Calculated properties

Q: What does PBEsol give for MgZnAl2 in Cmcm?
A: The calculated density is 3.42 g/cm³ and the D(EF) is 0.35 per eV per atom.

Q: What does r2SCAN give for MnLa2Si2H2 in No. 63?
A: The net spin moment is 0.00 μB/atom.

Task: estimate the r2SCAN+rVV10 result for Ni3Pd3GeSi2 in No. 6.
Answer: electronic density of states near the Fermi level (within about 0.2 eV) 0.233 states/eV per atom

Task: estimate the PBEsol result for zinc-blende InP in F-43m (+2% uniaxial strain along [111]).
Answer: minimum optical phonon frequency ω_min at the Γ point (imaginary modes negative) 288.4 cm⁻¹

Task: estimate the Boltzmann equation in PET-MAD, on a structure that the potential relaxed and DFT didn't result for BaThO3 in Pnma (temperature: 300).
Answer: wave-like tunneling fraction of κL at 300 K from the Boltzmann transport equation with a machine learning potential 22 %, fractional four-phonon scattering rate Γ4/Γ_tot of heat-carrying phonons at 300 K from the Boltzmann transport equation (BTE) using an ML interatomic potential 16 % and phonon mean free path at 50% cumulative lattice thermal conductivity at 300 K (BTE, machine-learning potential) 5.6 nm

Task: estimate the r2SCAN result for HfOs2Ge in No. 225.
Answer: net spin moment 0.00 μB/atom

Task: estimate the r2SCAN result for TbSc4S5 in R-3m.
Answer: volume 18.5 A^3/atom

Q: What does r2SCAN+rVV10 give for CrTeCl in P3m1?
A: The DOS effective mass of electrons mde is 1.30 m_e, the lightest principal electron mass is 1.13 m_e, the effective electron mass mn* in the direction of largest mass is 1.53 m_e, the energy separation to the next conduction band at the CBM is 0.71 eV, the hole density-of-states effective mass is 1.34 m_e and the mh* along the lightest direction is 0.51 m_e.

When NbAgO3 (Pbcm) is measured, the volume is 12.15 Å³/atom (292 K, diffraction).
Q: What does r2SCAN+rVV10 give for NbAgO3 in No. 161?
A: The volume is 12.1 A^3/atom.

Q: What does PBEsol give for CoLaC2 in No. 38?
A: The phonon-limited resistivity along the most conductive direction at 300 K is 65.51 micro-ohm cm, the ρ_max/ρ_min over crystal directions is 1.59, the phonon-limited electrical resistivity at 77 K from the Ziman formula is 8.59 micro-ohm cm, the temperature coefficient of the phonon-limited resistivity at 300 K is 0.41 % per K, the Drude transport lifetime τtr at T = 300 K is 18.8 fs and the PBEsol plasma energy is 1.86 eV.

As measured, ZnTe (F-43m) at ambient pressure has a band gap of 2.39 eV (2 K).
Task: estimate the HSE06@PBE result for ZnTe in No. 216 (at p = 0.5 GPa).
Answer: calculated Eg (direct) 2.255 eV

Q: What does PBEsol, fully quasi-harmonic give for OsLaPO in No. 129?
A: The full-QHA αV/3 at 300 K (PBEsol) is 7.2 ppm/K.

Task: estimate the r2SCAN result for CdHg2PdLi4 in No. 139.
Answer: bulk modulus B 45 GPa

Task: estimate the r2SCAN+rVV10 result for WRuNaO6 in No. 11.
Answer: calculated density 6.35 g/cm³, formation energy ΔEcp relative to the most competing phases 18 meV/atom and cohesive energy per atom 5.54 eV per atom

Q: What does G0W0@r2SCAN give for FeMg2SrH8 in No. 164 (start: r²SCAN)?
A: The minimum direct gap from r²SCAN-based G₀W₀ is 3.39 eV and the ΔEg (direct minus fundamental, G0W0 from r²SCAN) is 0.14 eV.

Q: What does HSE06 give for SrCaO2 in Pmmn?
A: The calculated minimum direct energy gap is 4.97 eV.